Computed values

Within PET-MAD-S 1.6 (machine-learned potential), wurtzite InN (-1.6% [11-20] uniaxial strain) is found to have an atomic volume of 15.5 Å³ per atom. Experiment gives unstrained InN (P63mc) a volume of 15.39 Å³/atom (diffraction).
GaAl2P2Sb (I-4m2) was studied in TM, where its atomic volume equals 22.9 Å³ per atom.
Co1 V5 (P2/m, No. 10) was studied in DFT-r2SCAN, where its atomic volume equals 12.6 Å³ per atom.
Within DFT-r2SCAN, F4 La2 S1 (R-3m, No. 166) is found to have an atomic volume of 16.2 Å³ per atom.
C6 F4 N3 S2 (C2/c, No. 15) was studied in r²SCAN+rVV10, where its atomic volume equals 12.6 Å³ per atom. Measurements on it find a volume of 13.14 Å³/atom (90 K, diffraction).
Cs7O (P-6m2) was studied in DFT-r2SCAN, where its atomic volume equals 94.0 Å³ per atom. When Cs7O (P-6m2) is measured, the volume is 87.07 Å³/atom (diffraction).
C$_4$H$_{10}$N$_2$O$_4$ (P2$_1$2$_1$2$_1$, No. 19) (under biaxial strain of -0.5% in the (001) plane) was studied in MACE-MPA-0+D3(BJ) (machine-learned potential), where its atomic volume equals 8.2 Å³ per atom. When unstrained C4H10N2O4 (P212121) is measured, the volume is 8.11 Å³/atom (diffraction).
Within DFT-HSE06, Ba1 Fe1 O8 S2 (P-3m1, No. 164) (+1.5% [0001] uniaxial strain) is found to have an atomic volume of 14.7 Å³ per atom.
Within DFT (LDA), CsRb2CdF5 (Immm) is found to have an atomic volume of 19.0 Å³ per atom.
Within DFT-PBEsol, Na1 Se2 Ti1 (I-4m2, No. 119) is found to have an atomic volume of 23.6 Å³ per atom.
Within DFT-PBEsol, In4BAs4Sb (R3m) is found to have an atomic volume of 26.1 Å³ per atom.
Within PET-OMAD-S (machine-learned potential), Ta8 W1 (I4/mmm, No. 139) is found to have an atomic volume of 17.4 Å³ per atom.
ordered Si$_{0.625}$Ge$_{0.375}$ (P1, No. 1) was studied in optB88-vdW, where its atomic volume equals 20.0 Å³ per atom.
La2 Mg1 N1 Zn1 (P4/mmm, No. 123) was studied in rMS-RPBEl, where its atomic volume equals 22.9 Å³ per atom.
Cd3 Pd3 Zn2 (Immm, No. 71) was studied in DFT-HSE06, where its atomic volume equals 16.6 Å³ per atom.
Ga1 Pd3 (Pm-3m, No. 221) was studied in DFT (LDA), where its atomic volume equals 14.0 Å³ per atom.